Computed values

NiPdTe6 (space group R-3)
functional: r²SCAN+rVV10
formation energy: -0.1 eV per atom

Sr2MnO4 (space group I4/mmm)
functional: r²SCAN+U
highest mode slope: 5.2 cm-1/GPa
highest mode Gruneisen parameter: 1.35
least Gruneisen parameter of modes from 50 cm-1: 1.17
bulk modulus: 138 GPa
experimental value: bulk modulus = 129 GPa (layered perovskite, quoted from earlier high-pressure experiment)